Computed values

crystal	symmetry	system	functional	remark	result	measured
CdBeSSe	#156	-	LDA	-	hole mass (harmonic mean over directions) 0.446 m_e; shear modulus (Hill average) 28.68 GPa; Young's modulus (Hill average) 75.76 GPa; elastic constant C11 100.2 GPa; elastic constant C12 47.72 GPa	-
GeSiH6Br2	#26	-	r2SCAN+D4	-	net magnetic moment 0.00 μB per atom	-
MoBTe3	#164	-	r2SCAN+D4	-	volume 23.9 Å³ per atom	-
BeTh(BO3)2	C2/c	-	r²SCAN	-	static dielectric constant 12.1	-
GaSe	-	ultrathin sheet, bilayer, one layer rotated by 180°, Se at the hollow site	PBE+D3(BJ)	-	binding energy of the two layers 0.298 J/m²	-
Sr3Cr10O16	#11	-	r2SCAN+U	-	density 4.93 g/cm³; energy above competing phases 110 meV/atom	-
Mg2PtP	#194	-	GGA-PBEsol	-	density 6.80 g/cm³; states at Fermi level 0.41 per eV per atom	-
PbMn2SeTe2	#44	-	GGA-PBEsol	-	formation energy -0.02 eV per atom	-
NaBa2CuO4	I4/mmm	-	r²SCAN	-	net magnetic moment 0.00 μB per atom	-
TlLuF6	#11	-	r²SCAN	-	formation energy -3.20 eV per atom	-
TaNb5O9Se3	#157	-	PBE+D3(BJ)	-	density 6.688 g/cm³; mean distance to the nearest neighbour 2.151 Å; lattice constant a 5.294 Å; lattice constant c 10.50 Å; mean distance from Ta to its 3 nearest neighbours 1.967 Å; mean distance from Nb to its 3 nearest neighbours 2.112 Å	-
ordered Ge1.5Si1.5N4	#9	biaxial ε∥ = +1%, (100) plane	GGA-PBE	doubtful	hole mass (harmonic mean over directions) 1.563 m_e	-
TiNbC	R3m	-	GGA-PBEsol	-	formation energy -0.61 eV per atom	-
Ba2SrPd2	R-3	(10-11) surface	r²SCAN	-	surface energy 0.43 J/m²	-
Ge, doped with 10^20.41 cm⁻³ Ga and 10^20 cm⁻³ Sn, grown at 750 °C	-	-	r2SCAN	-	log10 of the holes per cm³ 20.41; log10 of the solubility per cm³ 20.85; supersaturation -0.298 eV	-
ordered Sc0.5Ga0.5N	#166	biaxial ε∥ = -0.5%, (0001) plane	GGA-PBEsol	-	lattice constant a 3.090 Å; lattice constant c 14.79 Å; density 5.815 g/cm³; mean distance to the nearest neighbour 2.155 Å; shortest distance from N to its first shell of neighbours 2.143 Å; longest distance from N to its first shell of neighbours 2.194 Å	-
Fe5Al8	#139	-	r²SCAN	-	density 4.56 g/cm³; cohesive energy 4.17 eV/atom; states at Fermi level 0.317 per eV per atom	-
Cs2HfF6	#164	-	GGA-PBE	-	net magnetic moment 0.00 μB per atom	-
delafossite CuAlO2	#166	biaxial ε∥ = +0.5%, (0001) plane	rigid-ion Morse (force field)	-	lowest optical phonon at the zone centre (negative if imaginary) -81.82 cm⁻¹	-
SnHfO4	#65	-	LDA	doubtful: it includes the strain energy of another functional's geometry	formation energy -2.92 eV per atom	-
SrCuSeF	#129	-	HSE06	-	calculated band gap 2.58 eV	SrCuSeF (P4/nmm): optical gap 2.8 eV (at an unstated temperature, by optical transmission, on a film)
Zn3FeS4	#115	-	r²SCAN	-	density 4.05 g/cm³; energy above competing phases 20 meV/atom; cohesive energy 3.47 eV/atom	-
MnTeO3	Pnma	-	r2SCAN+U+rVV10	-	net magnetic moment 0.00 μB per atom	-
KCo2O4	#12	double counting: following, kelvin: 600	PBEsol+DMFT at 600 K, paramagnetic	-	paramagnet's gap by DMFT 0.0 eV; mass enhancement by DMFT 1.7; electronic heat capacity coefficient γ by DMFT, per formula unit 23.5 mJ/(mol K²); paramagnet's largest lasting local moment along one axis by DMFT 0.5 μB; largest instantaneous local moment along one axis by DMFT 1.33 μB	-
AgAuSn2	P-3m1	-	r²SCAN	-	elastic Debye temperature 172.4 K	-
OsAl2	#139	-	HSE06	-	calculated least direct gap 2.08 eV	-
NiAs-type BaO	#194	-	HSEsol	-	formation energy -2.63 eV per atom	BaO (Fm-3m): formation enthalpy -553.5 kJ/mol, or -2.868 eV/atom
CuAlS2	#26	-	HSE06	-	calculated band gap 2.97 eV	CuAlS2 (chalcopyrite, I-42d): band gap 3.49 eV (300 K, direct, electroreflectance)
FrMgF3	#221	-	r²SCAN	without LO-TO splitting	highest zone-center phonon frequency 284 cm⁻¹	-
Na2BiCuBr6	#146	-	HSE06	-	calculated least direct gap 3.51 eV	-
ordered Ge0.25Si0.75	#156	-1% uniaxial strain parallel to [0001]	HSE06@PBE	-	calculated band gap 0.88 eV	-
BaSi	#63	-	GGA-PBE	-	volume 31.7 Å³ per atom	volume 30.97 Å³/atom (diffraction)